Crystal & Space group & System & Method & Remark & Result & lab value \\
\hline
BiMg2O2(PO4) & Pnma & Al on Mg's site, site 4c at 0.4 0.25 0.19 & r2SCAN with HSE06 band edges & further charges may be stable & trap level E$_t$ − E$_v$ (+/0) 3.90 eV; trap depth E$_c$ − E$_t$ (+/0) 1.18 eV & - \\
CuP$_{10}$ & P-1, no. 2 & P vacancy (VP), 2i site at (0.17, 0.13, 0.01), under the growth conditions most favorable for the defect & r2SCAN+rVV10 with HSE06 band edges & - & defect formation energy at mid-gap 1.71 eV & - \\
Mo$_3$NbVW & P2$_1$/m, no. 11 & - & r2SCAN meta-GGA & - & real part of the dielectric constant at a wavelength of 633 nm -2.0; imaginary part of the dielectric function at 633 nm 28 & - \\
CaGa$_2$Mg$_4$ & P4$_2$/mnm, no. 136 & - & r2SCAN meta-GGA & - & formation energy from the elements -0.2 eV per atom & - \\
CsI & P6$_3$/mmc, no. 194 & - & PET-OMat-S (machine-learned potential) & - & frequency of the lowest Γ-point optical mode (negative values denote imaginary frequencies) 34.47 1/cm & - \\
La$_2$Pt$_3$ & Immm, no. 71 & - & r2SCAN meta-GGA & - & reflection dip wavelength λ$_{dip}$ 510 nm; reflectance at the dip 43 % & - \\
FeRh6Al5 & Cmmm & - & r2SCAN meta-GGA & metallic, and in good metals electrons carry most of the heat & B/G 1.92; longitudinal speed of sound 6.57 km s⁻¹; S-wave velocity V$_S$ 3.65 km s⁻¹; average sound speed v$_{avg}$ 4.06 km s⁻¹; T$_D$ 511 K; minimum phonon thermal conductivity 1.4 W/mK & - \\
Br$_2$ClCsSr & P4/mbm, no. 127 & - & r2SCAN+rVV10 & - & conduction-band effective mass parallel to the ab plane 0.38 mₑ; effective electron mass in the c direction 0.41 mₑ & - \\
O$_6$Ta$_2$W & P4$_2$/mnm, no. 136 & - & HSE06 hybrid DFT & doubtful & theoretical min. direct gap 0.340 eV & - \\
FeIr2 & C2/m & - & r2SCAN meta-GGA & - & C$_{44}$ 135 GPa; C$_{55}$ 133 GPa; C$_{66}$ 107 GPa; C$_{15}$ -16.1 GPa; C$_{25}$ 14.4 GPa; C$_{35}$ 2.0 GPa & - \\
hexagonal close-packed Mg & - & under uniaxial strain of -3.6% in the [11-20] direction & DFT (PBEsol) & - & volume per atom 22 Å³/atom & unstrained Mg (P63/mmc): volume 23.24 Å³/atom (diffraction) \\
Zr3S2 & P63/mmc & (10-15) surface & r2SCAN meta-GGA & - & workfunction 3.5 eV & - \\
Ba$_2$PaPmS$_6$ & P2$_1$/c, no. 14 & - & r2SCAN+rVV10 shifted to the HSE06 gap & 4f levels left out & photon energy hν at the 1 per micron onset of direct absorption 3.21 eV; theoretical excess of the optical onset over the energy gap 0.05 eV; photon energy hν at the 10 per micron onset of direct absorption 3.35 eV; absorption coefficient at 589 nm from direct transitions 0.00 per μm; maximum theoretical PV efficiency for a 0.5-micrometer-thick absorber (direct absorption only) 2.8 % & - \\
Sc2SbS5 & C2 & - & r2SCAN+rVV10 & - & magnetic moment 0.0 μB per atom & - \\
Cr3Si-type Nb$_3$Pt & - & - & r2SCAN meta-GGA & - & cell parameter a 5.168 Å; density ρ 11.40 g cm⁻³; average nearest-neighbor distance 2.660 Å; mean nearest-neighbour (NN) distance of niobium for a coordination number of 14 3.003 Å & a = 5.156 Å (diffraction), density 11.5 g/cm³ \\
cubic CTi$_2$ & - & dilute O dopant on a C site (OC) & r2SCAN meta-GGA & with a chemical potential of -2.26 eV for the replaced atom & impurity solution energy relative to its pure element -5.82 eV & - \\